First-principles data

According to r2SCAN+rVV10, face-centered cubic Au (111)/hexagonal perovskite Ba5Ta4O15 (0001) has a shortest distance across of 3.16 Å and an interface dipole of 1.49 eV.

At the r2SCAN+rVV10 level, MgHg2Cd8RhS12 [P1] shows a largest atomic moment of 1.64 μB, a magnetisation of 0.00 T and a lead of parallel spins over the best other order of -10 meV per magnetic atom.

According to DFT-r2SCAN, LiGeS2 [#2] has a nearest neighbours (Ge–S) of 2.16 Å and a nearest neighbours (Li–S) of 2.59 Å.

At the r2SCAN+rVV10 level, Cmcm Pd3S(001) on Fm-3m ScB12(110) shows a work of separation of 3.28 J/m², a shortest distance across of 1.91 Å and a contact potential of -1.08 eV.

At the r2SCAN+rVV10 level, C24H48N2O2 [#2] shows a field gradient Vzz (O) of 28.4 ×10²¹ V/m², a field gradient's asymmetry (O) of 0.70, a quadrupole coupling size (O) of 17.6 MHz, a highest NQR line (O) of 4.89 MHz, a field gradient Vzz (N) of -8.94 ×10²¹ V/m² and a field gradient's asymmetry (N) of 0.24.

At the r2SCAN+rVV10 level, Ba2In2Bi2P [#12] shows a mean interband ε2 from 800 to 2500 nm of 16.

According to PET-MAD-S 1.6 (machine-learned potential), CsLiHgF6 [#162] has a volume of 18.1 Å³/atom.

At the r2SCAN+rVV10 level, ordered Cs0.8Rb0.2At [#71] shows a volume of 58.5 Å³/atom.

At the r2SCAN+rVV10 level, Sn0.6Ga0.31W0.09O1.935 glass (remark: a learned potential made the glass; this method failed its lab check; its conductivities tend to be low) shows a Allen-Feldman thermal conductivity (600 K) of 0.916 W/(m K).

According to DFT-HSE06, FeRhIr [#156] has a computed band gap of 0.00 eV.

At the r2SCAN with HSE06 band edges level, a Br-for-Se substitution in TlPt2Se3 [#164] (remark: further charges may be stable) shows a zero phonon line (hole capture at charge 0) of 0.59 eV, a relaxation energy (hole capture at charge 0) of 0.21 eV, a mean phonon energy (hole capture at charge 0) of 15 meV, a lower bound on the Huang Rhys factor (hole capture at charge 0) of 14.2, a classical barrier to nonradiative capture (hole capture at charge 0) of 0.18 eV and an emission peak if radiative (hole capture at charge 0) of 0.39 eV.

According to DFT-HSE06, Ca3Pa2MgP6 [#12] has a computed least direct gap of 1.53 eV, a computed band gap with spin-orbit coupling of 1.43 eV and a computed least direct gap with spin-orbit coupling of 1.50 eV.

According to DFT-r2SCAN, Ca2Au6Si3 [#189] has a bulk modulus of 93 GPa.

At the r2SCAN+SOC level, A15 V3Sn [#223] shows a volume of 15.0 Å³/atom. In experiments on it, the volume is 15.39 Å³/atom (diffraction).

According to r2SCAN+U, Rb4CuCo2O7 [#2] has a volume of 19.5 Å³/atom.

According to r2SCAN with spin–orbit coupling, HfNi9Al2 [#123] has a spin magnetisation of 0.13 T.

At the DFT-r2SCAN level, a dilute solid solution of yttrium in Nb5GaSn2 [#140] (remark: it replaces Nb) shows a heat of solution at saturation of 1.58 eV and a change of volume of 10.6 Å³ per solute atom.

At the DFT-r2SCAN level, La4NiIn12 [#229] shows a shear modulus of 38.8 GPa, a Young's modulus of 96.0 GPa, a Poisson ratio of 0.24, a density of 7.59 g/cm³, a hydrostatic bulk modulus of 61.1 GPa and a universal anisotropy index of 0.02.

According to r2SCAN with HSE06 band edges, the Ag self-interstitial in AgBS2 [#161] (at the defect's most favorable μ limit) (remark: further charges may be stable) has a formation energy with Fermi level in mid gap of 1.27 eV.

At the DFT-r2SCAN level, BaPd4Bi2 [I4/mcm] shows a computed band gap of 0.00 eV.

According to DFT-r2SCAN, a C14 YOs2(10-11) slab [#194] (terminated by half a layer of Os, with YOs beneath) has a work function of 3.27 eV.

According to r2SCAN+rVV10, P4/mmm FePt(100) on Cc Cu2SnS3(010) has a shortest distance across of 2.25 Å and an interface dipole of -0.864 eV.

According to r2SCAN+rVV10, C4H7AgN2O3 [#20] has an electron mass (along a) of 3.7 m_e, an electron mass (along b) of 4.0 m_e and an electron mass (along c) of 4.8 m_e.

According to DFT-r2SCAN, PbU2S5 [#14] has a volume of 23.3 Å³/atom.